DFT results

Formula	Space group	System	experiment	Method	Volume [Å³ per atom]
Fe3Co4	I4/mmm	-	-	DFT-r2SCAN	11
Ag16Cd7MoSi8O32	P1	-	-	DFT-r2SCAN	13
K2TlVSe4	I-42m	-	-	DFT-r2SCAN	31
CsCdInTe3	C2/c	-	volume 39.58 Å³/atom (293 K, diffraction)	r2SCAN+D3	40
KLiLaTe4	P4/nmm	-	-	r2SCAN+rVV10	31
γ-GaSe	-	-	GaSe (P63/mmc): volume 24.13 Å³/atom (diffraction)	r2SCAN+rVV10	25
TlAgSr2Br6	R3	-	-	r2SCAN+rVV10	35
MgBi2O6	P4_2/mnm	biaxial ε∥ = +2%, (001) plane	-	DFT-r2SCAN	13
NaLiO	F-43m	-	-	DFT-r2SCAN	11
Li2CdSiTe4	I-4	-	-	DFT-r2SCAN	31
Ni4CuAl3	P4/mmm	-	-	MACE-MPA-0 (machine-learned potential)	12
TiAuZn	P4mm	-	-	r2SCAN+rVV10	16